DFT results

| Crystal | Symmetry | System | Theory | Remark | Theoretical smallest direct gap [eV] | experiment |
|---|---|---|---|---|---|---|
| orthorhombic Pb4SSe3 | Pmmm, no. 47 | - | DFT-PBEsol | doubtful: the gap is so narrow that the bands may be crossed or inverted | 0.102 | - |
| CaLaInO4 | I4mm | - | DFT (LDA) | - | 3.367 | - |
| tetragonal AlBN2 | P-4m2, no. 115 | +1.5% shear strain between [001] and [100] | DFT (LDA) | - | 3.035 | - |
| wurtzite MgO | P6_3mc, no. 186 | - | GW (G0W0 from PBE) | - | 5.639 | MgO (Fm-3m): band gap = 7.8 eV |